| Compound | Space group | System | Method | Remark | Result | experimental value |
|---|---|---|---|---|---|---|
| TlMgF3 | Pm-3m | - | the static χ⁽²⁾, static, by perturbation theory | - | largest static d for like polarisations 0.00 pm/V; powder-averaged static d 0.00 pm/V | - |
| AlB2-type B2Y | P6/mmm | +2% uniaxial strain along [11-20] | LDA | - | volume 11.8 Å³/atom | unstrained B2Y (P6/mmm): volume = 11.98 Å³/atom (diffraction) |
| B1 AsSc | - | at 15 GPa | PET-OMAD-S (machine-learned potential) | without LO-TO splitting | top optical phonon 308 cm-1 | - |
| LaRhSi | P4/nmm | - | PBE | - | volume 21.4 Å³/atom | - |